First-principles data

MgZnS2 [P-4m2]
functional: r2SCAN+rVV10
calculated density: 3.06 g/cm³
decomposition energy (negative if stable): 44 meV/atom
energy of cohesion: 3.70 eV per atom

LaBN2 [P21, #4]
functional: r2SCAN+rVV10
bulk modulus B0: 127 GPa

TiCoGa [R3m, #160]
functional: r²SCAN
average Bader charge of Ti: 1.35 e
average Bader charge of Co: -1.02 e
average Bader charge of Ga: -0.32 e

HfTi3Sb2As2 [P3m1]
functional: r²SCAN
perceptual lightness L*: 75
CIELAB a*: 1
CIELAB yellow-blue coordinate b*: 0.00
metric chroma C*ab: 1

Co3Rh [P63/mmc, #194]
functional: r2SCAN + spin-orbit coupling
orbital moment μL of Co for spins parallel to the c axis: 0.089 μB
orbital contribution to the Co magnetic moment with spins oriented along the a axis: 0.084 μB

Ta4MoCr [P4/mmm, #123]
functional: r²SCAN
mean interband ε″ (800–2500 nm): 34

Dy2S3 [Pnma, #62]
functional: r2SCAN0
cell length a: 7.288 Å
b lattice parameter: 3.870 Å
cell parameter along the c axis: 15.128 Å
expt.: a = 10.624, b = 3.866, c = 10.444 Å (X-ray diffraction, on the paper's own axes)

C9H19O5P [P-1, #2]
functional: r2SCAN+rVV10
NN H–O separation: 0.97 Å
NN C–H separation: 1.09 Å
NN C–O separation: 1.42 Å
NN P–O separation: 1.51 Å